amorphous La18.18Si18.18O63.64, gadolinium substitutional on lanthanum, ⟨…⟩ over sites by DFT-HSE06 (remark: this method failed its lab check; a learned potential made the glass; the carrier often lies away from the defect) -> trap level E_t − E_v (0/1−) 5.19 eV, trap depth E_c − E_t (0/1−) 0.65 eV
LaAu3Zn2 (Cmcm) by DFT-r2SCAN -> total DOS at the Fermi energy calculated with SOC 0.42 per eV per atom
YNiB2 (Amm2) by PET-OMat-S (machine-learned potential) -> G_VRH 58.08 GPa, isotropic Young's modulus in the Voigt–Reuss–Hill (VRH) scheme 151.1 GPa, highest Γ-point phonon frequency of the simulation cell 987.4 1/cm, polycrystalline Poisson's ratio ν (Hill average) 0.301, longitudinal wave velocity of the polycrystalline aggregate 6.279 km s⁻¹, transverse wave speed c_T in a polycrystalline solid 3.352 km s⁻¹
ScPtBi (F-43m), at 600 K by DFT-r2SCAN -> phonon frequency at which cumulative κ_lat reaches 50% of the total 50 1/cm, phonon frequency at which cumulative κ_lat reaches 90% of the total 84 1/cm
Ti4CrSb2 (I4/mcm) by DFT-r2SCAN -> number of electrons in occupied 3d states per Ti atom 2.9, occupied Ti 3d band center relative to the Fermi level -1.50 eV, number of electrons in occupied 3d states per Cr atom 5.2, occupied Cr 3d band center relative to the Fermi level -1.76 eV, number of electrons in occupied 5s states per Sb atom 1.6, occupied Sb 5s band center relative to the Fermi level -9.63 eV
La5In4Sn (P4/mmm) by DFT-r2SCAN -> calculated VBM–CBM gap 0.00 eV
SrSi on Si(001), with segregated Sn by r²SCAN with HSE06 band edges (remark: this method failed its lab check) -> electron Schottky barrier 0.41 eV, hole Schottky barrier 0.71 eV
Y5Ir2Ag2 (Cmce) by DFT-r2SCAN -> real permittivity ε′ at 633 nm -5.3, optical dielectric constant (imaginary part, 633 nm) 19
Mg5ZnO6 (C2/m), Li on Zn's site by DD-RSH-CAM (remark: further charges may be stable) -> trap level E_t − E_v (0/1−) 1.49 eV, trap depth E_c − E_t (0/1−) 5.95 eV
CsCu(BF4)2 (R-3) by DFT-r2SCAN -> in-plane (ab) electron effective mass 0.71 m₀, electron effective mass along c 0.74 m₀
MgCl2, sheet, -0.5% biaxial strain in its plane by DFT-PBEsol -> directionally averaged hole effective mass (harmonic mean) 0.903 m₀, energy relative to the unstrained structure 0.322 meV per atom, average in-plane stress σ_2D (+ tensile, − compressive) -0.257 N/m
Hf6Pd7Ga16 (Fm-3m) by DFT-r2SCAN -> real permittivity ε′ at 633 nm 4.1, optical dielectric constant (imaginary part, 633 nm) 27
Cu2HgGeTeSe3 (Cm), (001)-oriented surface by RPBE (remark: relaxed again to a volume 10% larger than its try's) -> DFT (RPBE) adsorption energy for H* 0.87 eV
L12 Mn3Ge (Pm-3m), dilute La solute by DFT-r2SCAN (remark: it replaces Mn; with a chemical potential of -0.05 eV for the replaced atom) -> E_sol relative to the pure solute element 2.09 eV
NH4AsO2 (P21/c) by r²SCAN+rVV10 -> electric field gradient V_zz at N 0.63 ×10²¹ V/m², electric field gradient asymmetry η at the nitrogen nucleus 0.58, absolute value of the nuclear quadrupole coupling constant of nitrogen 0.310 MHz, highest ν_NQR(N) 0.277 MHz, electric field gradient V_zz at As -29.6 ×10²¹ V/m², electric field gradient asymmetry η at the arsenic nucleus 0.37
TbCoIn5 (P4/mmm) by DFT-r2SCAN -> formation energy from the elements -0.32 eV/atom
Li3NbO4 (P2/c), (10-1)-oriented surface, top layer Li3NbO4, then Li3NbO4, from the bulk band edges by DFT-HSE06 -> surface electron affinity 2.17 eV
C15H13Br2MnN3 (P-1) by r²SCAN+rVV10 shifted to the HSE06 gap -> n_∞ 1.82, high-frequency dielectric constant 3.31, optical constant n at 589 nm 1.87, long-wavelength birefringence 0.273, birefringence at 589 nm 0.308, Abbe number (ν_d) 21
FeP (Cmcm) by AM05 -> mean density of states in a window of roughly ±0.2 eV centred on E_F 0.633 states/eV per atom, average Fermi velocity 3.496 10⁵ m/s
AgAuF6 (P312) by DFT-HSE06 -> high-frequency dielectric constant 6.22, refractive index 2.49, optical anisotropy Δn 0.395, sub-gap reflectivity R 0.183, electronic polarizability α_e 17.8 Å³ per formula unit
K2Nb3O5Cl7 (C2/c) by DFT-r2SCAN -> splitting of the top two valence bands 0.00 eV
LiBiTi2O6 (R3) by DFT-r2SCAN -> volume per atom 11.4 A^3/atom
L21 ScPt2In by DFT-r2SCAN -> Fermi-level density of states 0.43 per eV per atom
Mg2Zr3Pd3 (P63/mcm) by DFT-r2SCAN -> bare Drude plasma energy 2.83 eV, smallest eigenvalue of the unscreened plasma frequency tensor 2.50 eV, lowest plasmon energy ħω_pl 10.66 eV, −Re(ε)/Im(ε) at a wavelength of 633 nm 0.25, percentage of solar radiation absorbed by an opaque slab 40 %, luminous transmittance of a 10 nm thick film 25 %
Sc2I2Br (C2/m) by r²SCAN+D4 -> density 4.32 g cm⁻³, formation energy with respect to competing phases 16 meV per atom
hexagonal Nb2AlC(10-10)/triclinic Fe3Al2Si3(001) junction by r²SCAN+rVV10 (remark: this method failed a lab check: work of separation) -> W_sep 3.45 J/m2
CrPd9Ga2 (P4/mmm) by DFT-r2SCAN (remark: metallic, and in good metals electrons carry most of the heat) -> ratio of bulk to shear moduli (K/G) 3.45, P-wave velocity V_P 4.70 km s⁻¹, transverse speed of sound 2.15 km s⁻¹, average sound velocity 2.42 km s⁻¹, θ_D 295 K, κ_min 0.84 W m-1 K-1
KNaMg2Si4O10F2 (C2/m) by DFT-r2SCAN -> formation energy from the elements -3.08 eV/atom
ordered Zn0.5Cd0.5Te (P-4m2), superlattice with 2/2 periodicity by DFT-r2SCAN -> isotropic average of the lattice thermal conductivity tensor at 300 K 4.953 W m-1 K-1, phonon thermal conductivity perpendicular to the c-axis at 300 K 5.498 W m-1 K-1, lattice thermal conductivity parallel to c (300 K) 3.862 W m-1 K-1, isotropic average of the lattice thermal conductivity tensor at 300 K in the absence of isotopic disorder 5.058 W m-1 K-1 [lab value: Zn0.5Cd0.5Te (alloy, F-43m): thermal conductivity 2.473 W/(m K) (295 K, photopyroelectric diffusivity and effusivity)]
Sc4HfAl2 (R-3m) by DFT-r2SCAN -> nearest-neighbour Sc–Al distance 2.81 Å, nearest-neighbour Sc–Hf distance 2.98 Å
YScMg2 (Fm-3m) by DFT-r2SCAN -> saturation magnetisation μ_0M_s 0.023 T, degree of spin polarisation at the Fermi energy -1 %
La7Bi3N2 (I4/mmm) by r²SCAN+rVV10 -> interband ε_2 averaged over 800–2500 nm 22